Simulation summary

## glassy Hf-Si-O-N (cation ratio Hf:Si = 85:15, N/(N+O) = 0.22)
r2SCAN+rVV10 results
remark: a learned potential made the glass
⟨Z*⟩ of Hf: 4.88 e
⟨Z*⟩ of N: -2.95 e
⟨Z*⟩ of O: -2.48 e
⟨Z*⟩ of Si: 3.51 e

## glassy Ge–Si–Sb–Se (27 at.% Ge, 14 at.% Si, 11 at.% Sb and 48 at.% Se)
DFT-HSE06 results
remark: a learned potential made the glass
computed gap without tail states: 1.817 eV

## amorphous InGaZnO4, Tl on Ga's site, mean over sites, Fermi level at the valence band's top, against hcp Tl and α-Ga
DFT-r2SCAN results
remark: the same calculation in HSE06 failed its lab check; a learned potential made the glass
formation energy in charge state +1: 3.77 eV
formation energy in charge state 0: 3.77 eV
formation energy in charge state -1: 5.73 eV
formation energy in charge state -2: 7.20 eV

## c-In2O3, Si-on-In substitution next to a Si-on-In substitution (Si(In)–Si(In))
DFT-HSE06 results
remark: shallow levels aren't counted
q_max (most positive stable charge): 3 e
q_min (most negative stable charge): 2 e

## Sn2P2Se6 [P21/c]
DFT-HSE06 results
computed smallest direct gap: 1.88 eV
computed band-gap energy (incl. SOC): 1.68 eV
computed min. direct gap (incl. SOC): 1.85 eV
experiment: band gap = 1.73 eV (single crystal)

## Zr3Nb2MoN6 [P-6m2], neutral N vacancy (site 2 of 3), 48-atom cell, from the pure elements
DFT-PBEsol results
E_form: 3.2 eV

## Y3CuGa2Al3 [P-62m], (10-10) surface, 12.0 Å film
DFT-r2SCAN results
vacuum work function: 3.3 eV

## tetragonal BaAl2Si2 [I4/mmm], holes
r2SCAN + spin-orbit coupling results
remark: The undoped crystal's own electrons and holes change the coefficient by 10 μV/K or more up to 10²¹ per cm³ at 300 K, up to 10²¹ at 600 K and up to 10²¹ at 900 K, and the second set's often at heavier doping and lower temperature too. Those values hang on the overlap, and on giving electrons and holes the same relaxation time. r2SCAN can close a real gap. HSE06 gives these bands no gap
thermoelectric power (TEP) at 900 K with doping of 1e+18 per cubic centimetre: 3 μV K⁻¹
thermoelectric power (TEP) at 900 K with doping of 1e+19 per cubic centimetre: 3 μV K⁻¹
thermoelectric power (TEP) at 900 K with doping of 1e+20 per cubic centimetre: 3 μV K⁻¹
thermoelectric power (TEP) at 900 K with doping of 1e+21 per cubic centimetre: 6 μV K⁻¹

## orthorhombic LaAu [Pnma]
r2SCAN0 results
formation energy per atom: -0.9 eV atom⁻¹

## monoclinic Cu16Hg7MnGe8S32 [Cm]
DFT-r2SCAN results
density: 5.35 g/cm^3
E_hull (compound itself excluded from the hull): 3 meV atom⁻¹
cohesive energy of the solid: 3.44 eV atom⁻¹

## Nb5Ga3 [I4/mcm]
the RPA on formation and cohesion (on r2SCAN's orbitals) results
energy of formation from the elements within the RPA: -0.41 eV atom⁻¹
E_coh (RPA): 5.78 eV atom⁻¹
experiment: formation enthalpy = -212 kJ/mol (powder, high-temperature direct synthesis calorimetry)

## trigonal CsNaSeF6 [P312], +2% biaxial strain in (0001), no Poisson relaxation
HSE06+BSE results
lowest direct exciton binding energy: 2.471 eV
photon energy of the first optically allowed exciton resonance: 3.337 eV
589 nm refractive index with excitonic contributions included: 1.617